Computed values

crystal, space group, system, theory, remark, result, experiment
ZnTaNbO6, Pbcn, -, HSE06, -, computed band gap 4.6 eV, -
Ba2CrTaO6, P63/mmc, -, r2SCAN+U, -, bulk over shear modulus 1.62; longitudinal sound speed 6.12 km/s; transverse sound speed 3.56 km/s; mean sound speed 3.95 km/s; Debye temperature 494 K; minimum lattice thermal conductivity 1.3 W/(m K), -
1T-TiSe2, P-3m1, -, RPBE, it relaxed far from the starting structure; from a calculation that gave no moduli, elastic constant C11 70.5 GPa; elastic constant C12 14.7 GPa; elastic constant C13 0.4 GPa; elastic constant C33 1.4 GPa; elastic constant C44 0.0 GPa; elastic constant C66 27.9 GPa, "C11 = 120 GPa, C12 = 42 GPa (trigonal, single crystal, inelastic neutron scattering), C33 = 39 GPa (trigonal, single crystal, inelastic neutron scattering), C44 = 14.3 GPa, C66 = 39 GPa (trigonal, single crystal, inelastic neutron scattering)"
C2H12Br4HgN2O, P21/m, -, r2SCAN+rVV10, -, formation energy -0.5 eV/atom, -
La2Au4SnSb, P-3m1, -, r2SCAN, -, wavelength (dip in reflectance) 510 nm; reflectance (dip in reflectance) 45 %, -
MnFe3B4, C2/c, -, MACE-MPA-0 (machine-learned potential), -, transverse speed of sound in a polycrystal 4.992 km/s; elastic Debye temperature 826.7 K, -
Y3TiN4, Cmmm, -, r2SCAN, -, shear modulus 140 GPa; Young's modulus 337 GPa, -
SOBr2, Pca2_1, -, r2SCAN+rVV10, -, electron effective mass 5.10 m_e, -
La2Zn5Ge, Cmcm, -, r2SCAN, -, states at the Fermi level per eV per atom of its element (La 5d) 0.91; states at the Fermi level per eV per atom of its element (La 4f) 0.10; states at the Fermi level per eV per atom of its element (Zn 3d) 0.009; states at the Fermi level per eV per atom of its element (Ge 4s) 0.009; states at the Fermi level per eV per atom of its element (Ge 4p) 0.24, -
TiSn3S8, P3m1, +1% uniaxial strain along [1-100], LDA, -, computed smallest direct gap 0.475 eV, -
CdAl4S7, Pmn2_1, -, r2SCAN+rVV10, -, electron effective mass 0.47 m_e, -
BaP, P-62m, -, HSE06, -, computed least direct gap 1.30 eV, -